First-principles data

At the DFT (r2SCAN) level, Lu2Ta3ReRu8OsSn5 (space group P1, triclinic) shows a volume of 16 Å³ per atom.
According to DFT (r2SCAN), NbPt (space group Pmma) has a volume of 16 Å³ per atom.
At the DFT (r2SCAN) level, RbSc(CO3)2 (space group C2/c, monoclinic) shows a volume of 13 Å³ per atom.
According to DFT (r2SCAN), InGa2AlP4 (space group Pmm2) has a volume of 22 Å³ per atom.
According to r2SCAN+rVV10, C20H14CuO10 (space group P-1) has a volume of 9 Å³ per atom. As measured, it has a volume of 9.48 Å³/atom (293 K, diffraction).
According to DFT (r2SCAN), Cs3VTe4 (space group I-43m, cubic) has a volume of 48 Å³ per atom.
At the DFT (r2SCAN) level, CaGeAs (space group P4/nmm) shows a volume of 24 Å³ per atom.
At the DFT (r2SCAN) level, CuCdAlTe3 (space group I-42d, tetragonal) shows a volume of 30 Å³ per atom.
According to DFT (r2SCAN), La3P2O (space group Pnma, orthorhombic) has a volume of 25 Å³ per atom.
At the r2SCAN50 level, In3GaAs4 (space group Amm2) shows a volume of 27 Å³ per atom.
At the r2SCAN+rVV10 level, AsP2 (space group C2/m, monoclinic) shows a volume of 23 Å³ per atom.
At the PET-MAD-S 1.6 (machine-learned potential) level, La2PtPd (space group R-3m, rhombohedral) shows a volume of 27 Å³ per atom.